{"compound": "defect chalcopyrite zinc aluminum telluride", "system": "point defect Zn(Al), 2b site (0, 0, 0.5), under growth conditions most favorable to the defect", "method": "r²SCAN+rVV10 with HSE06 band edges", "defect formation energy E^f for a mid-gap Fermi level [eV]": -0.02}
{"compound": "CsIrTe2", "space_group": "R-3m, rhombohedral", "system": "+2.25% strain along the [0001] axis, no transverse cell relaxation", "method": "PBEsol", "lowest zone-center optical phonon frequency (negative if imaginary) [1/cm]": 47.22}
{"compound": "NiO6Ra2W", "space_group": "Fm-3m, cubic", "method": "r²SCAN+U", "mean atomic volume [A^3/atom]": 13.8}
{"compound": "ZrOs/4H-SiC (0001)", "method": "r²SCAN with HSE06 band edges", "remark": "this method failed its lab check", "Schottky barrier to the conduction band [eV]": 1.43, "Schottky barrier to the valence band [eV]": 1.71}
{"compound": "Hf (hafnium)", "space_group": "P6/mmm, hexagonal", "system": "at T = 600 K", "method": "r2SCAN", "force from third-order IFCs as % of that from second-order IFCs at classical thermal displacements": 18, "percentage contribution of four-phonon processes to the scattering of heat-carrying phonons": 19, "wave-like tunneling share of κL in percent": 2}
{"compound": "VMn6Ge", "space_group": "P4/mmm", "method": "r2SCAN", "imaginary dielectric function ε2 (interband only) at 0.5 eV": 45, "imaginary dielectric function ε2 (interband only) at 0.75 eV": 23, "imaginary dielectric function ε2 (interband only) at 1 eV": 22, "imaginary dielectric function ε2 (interband only) at 1.25 eV": 23, "imaginary dielectric function ε2 (interband only) at 1.5 eV": 19, "imaginary dielectric function ε2 (interband only) at 2 eV": 16}
{"compound": "rhombohedral trinickel diselenide", "space_group": "R32, rhombohedral", "expt.": "volume 15.21 Å³/atom (diffraction)", "method": "r2SCAN", "mean atomic volume [A^3/atom]": 14.9}
{"compound": "4H-silicon carbide", "space_group": "P63mc, hexagonal", "system": "C(i)-S(C) pair", "method": "r2SCAN", "remark": "S_C–C_i(-1) has rearranged away from the named sites", "E_bind (S(C)× + C(i)′ -> (S(C)-C(i))′, positive means attraction) [eV]": 2.23}